Simulation summary

PdTlYb (P-62m) by DFT-r2SCAN => shear modulus 26.3 GPa, Young's modulus 70.6 GPa, Poisson ratio 0.34, density 12 g/cm³, hydrostatic bulk modulus 72.6 GPa, universal anisotropy index 0.51
NaNbO2 (P63/mmc) by r²SCAN+rVV10 => shear modulus 116 GPa, Young's modulus 282 GPa
Bi2SbSc3 (Immm) by r²SCAN+rVV10 => shear modulus 38.7 GPa, Young's modulus 97.6 GPa, Poisson ratio 0.26, density 7.12 g/cm³, hydrostatic bulk modulus 68.0 GPa, universal anisotropy index 1.0
tetragonal barium tungsten oxide by DFT-r2SCAN => shear modulus 26.2 GPa, Young's modulus 69.1 GPa, Poisson ratio 0.32, density 6.33 g/cm³, hydrostatic bulk modulus 62.9 GPa, universal anisotropy index 0.63 [observed: density = 6.4 g/cm³ (tetragonal), bulk modulus = 52 GPa (scheelite, 300 K, powder x-ray diffraction under pressure)]
CoSnGe (F-43m) by DFT-r2SCAN => shear modulus 35 GPa, Young's modulus 97 GPa
Li2AuIn (F-43m) by DFT-r2SCAN => shear modulus 22.5 GPa, Young's modulus 60.1 GPa, Poisson ratio 0.34, density 7.96 g/cm³, hydrostatic bulk modulus 61.8 GPa, universal anisotropy index 3.9
O7Sc2Ti2 (C2/m) by r²SCAN+U+rVV10 => shear modulus 51 GPa, Young's modulus 136 GPa
Cr3Ge2V3 (R32), spin polarization neglected by DFT-r2SCAN => shear modulus 132 GPa, Young's modulus 331 GPa
BHf2N4Ti3 (C2/m) by DFT-r2SCAN => shear modulus 182 GPa, Young's modulus 441 GPa
CN2Ti6 (C2/m) by DFT-r2SCAN => shear modulus 120 GPa, Young's modulus 296 GPa
AgGe4Pt3Sr2 (P-4m2) by DFT-r2SCAN => shear modulus 35.9 GPa, Young's modulus 96.4 GPa, Poisson ratio 0.34, density 9.59 g/cm³, hydrostatic bulk modulus 102 GPa, universal anisotropy index 0.54
Ge19In4K4 (P-43n) by DFT-r2SCAN => shear modulus 35 GPa, Young's modulus 85 GPa
GaHfRhSc (P4mm) by DFT-r2SCAN => shear modulus 43.0 GPa, Young's modulus 115 GPa, Poisson ratio 0.34, density 9.26 g/cm³, hydrostatic bulk modulus 118 GPa, universal anisotropy index 0.75